{"compound": "FeW2B2", "space_group": "P4/mbm", "method": "DFT-r2SCAN", "epitaxial strain on diamond(001) (best symmetry-preserving lattice match) [%]": 13.0, "minimal coincident interface area with diamond(001) within 2% mismatch [Å²]": 158, "misfit strain ε on the diamond(001) substrate (optimal simple match with symmetry preserved) [%]": 13.0, "in-plane strain ε at the optimal simple epitaxial match with diamond(001) [%]": 13.0}
{"compound": "palladium(111)/rhombohedral oxyfluoride-structured yttrium oxyfluoride (0001) interface", "method": "r2SCAN+rVV10", "interfacial spacing d [Å]": 2.43}
{"compound": "CuSr2O3", "space_group": "Immm", "system": "biaxially strained by +1.2% in the (001) plane", "method": "DFT-PBEsol", "frequency of the lowest Γ-point optical mode (negative values denote imaginary frequencies) [cm⁻¹]": 118.4}
{"compound": "Ti5ZrN4", "space_group": "C2/m", "method": "DFT-r2SCAN", "ħω_p [eV]": 3.15, "root mean square (RMS) electron velocity on the Fermi surface [×10⁵ m/s]": 2.97, "λ × ρ_0 [×10⁻¹⁶ Ω m²]": 15.6, "ħω_p,min [eV]": 2.58, "largest principal plasma frequency [eV]": 3.48, "ρλ along the most favorable axis [×10⁻¹⁶ Ω m²]": 12.4}
{"compound": "K2AlF5·H2O", "space_group": "Cmcm", "method": "DFT-r2SCAN", "hydrostatic pressure coefficient of the energy gap [meV/GPa]": 181, "theoretical volumetric deformation potential of the energy gap [eV]": -3.88, "theoretical V(∂E_g^dir/∂V) [eV]": -3.88, "bulk modulus B [GPa]": 21.4}
{"compound": "Ag3Ga", "space_group": "Pmmn", "method": "DFT-r2SCAN", "Fermi-level DOS projected onto Ag 4d orbitals (per eV per Ag atom)": 0.061, "Fermi-level DOS projected onto Ga 4s orbitals (per eV per Ga atom)": 0.12, "Fermi-level DOS projected onto Ga 4p orbitals (per eV per Ga atom)": 0.59}
{"compound": "Hg3Tl2S4", "space_group": "C2/c", "method": "RPBE", "remark": "it relaxed far from the starting structure", "theoretical bandgap energy [eV]": 2.1, "expt.": "optical gap 2.05 eV (at an unstated temperature)"}
{"compound": "PbP7", "space_group": "P21/c", "system": "p-type carriers", "method": "HSE06 + SOC", "thermopower S with 1e+18 carriers/cm³ at 600 K [μV K⁻¹]": 560, "thermopower S with 1e+19 carriers/cm³ at 600 K [μV K⁻¹]": 363, "thermopower S with 1e+20 carriers/cm³ at 600 K [μV K⁻¹]": 181, "thermopower S with 1e+21 carriers/cm³ at 600 K [μV K⁻¹]": 35}
{"compound": "La8Si5ON14", "space_group": "P-1", "method": "DFT-r2SCAN", "energy above the convex hull [meV/atom]": 0.0, "cohesive energy per atom [eV atom⁻¹]": 6.16, "crystal density [g/cm3]": 5.95}
{"compound": "BiNaF4", "space_group": "P4/mmm", "method": "SevenNet-l3i5 (machine-learned potential)", "frequency of the lowest Γ-point optical mode (negative values denote imaginary frequencies) [cm⁻¹]": 91.55}
{"compound": "RuY3Ba", "space_group": "P63/mmc", "method": "DFT-r2SCAN", "ΔE_f [eV atom⁻¹]": -0.2}
{"compound": "WVSe2Te2", "space_group": "P3m1", "method": "MS-PBEl", "near-Fermi-level density of states (DOS, window half-width ≈ 0.2 eV) [states/eV per atom]": 0.138, "spin polarization ratio near the Fermi energy [%]": -21.57, "largest single-site spin moment (m_max) [μB]": 1.047}
{"compound": "Bi5HgSr8", "space_group": "I-4", "method": "r2SCAN+rVV10", "remark": "with most of the surface rearranged", "elongation of the equilibrium morphology": 1.04, "flatness of the Wulff polyhedron": 1, "dominant facet family's share of the equilibrium crystal shape (ECS) area [%]": 32, "mean specific surface energy of the Wulff polyhedron [J/m²]": 0.64, "E_form (5 nm NP) [eV atom⁻¹]": -0.848, "Wulff shape sphericity Ψ": 0.97}
{"compound": "BaGeF6", "space_group": "R-3m", "system": "Cr on Ge's site", "method": "DD-RSH-CAM", "(2+/+) CTL above the VBM [eV]": 1.19, "(2+/+) CTL below the CBM [eV]": 11.70, "(+/0) CTL above the VBM [eV]": 2.27, "(+/0) CTL below the CBM [eV]": 10.62, "(0/−) CTL above the VBM [eV]": 5.43, "(0/−) CTL below the CBM [eV]": 7.46}
{"compound": "YLaGeSe", "space_group": "R3m", "method": "r2SCAN+rVV10", "mean Bader effective charge Q_B of La [e]": 1.58, "mean Bader effective charge Q_B of Y [e]": 1.77, "mean Bader effective charge Q_B of Ge [e]": -1.92, "mean Bader effective charge Q_B of Se [e]": -1.42}
{"compound": "Ba3Ta4MoO15", "space_group": "P4/mbm", "method": "r2SCAN+U", "largest sphere-integrated spin magnetisation [μB]": 1.14, "average spin splitting in the highest 1 eV of occupied states [eV]": 0.000, "splitting between spin-up and spin-down bands averaged over the bottom 1 eV of empty states [eV]": 0.007, "altermagnetic stabilisation energy, min E_other − min E_AM [meV per magnetic atom]": 0.2}